Reported measurements

BiIO4 (Pca21, 24 atoms per cell, 296 K, diffraction) by measurement -> volume of the conventional unit cell 359 Å³, or 14.96 Å³ per atom
Na3Si3SnO9F (C2/m, 68 atoms per cell, 273 K, diffraction) by measurement -> volume of the conventional unit cell 891.2 Å³, or 13.11 Å³ per atom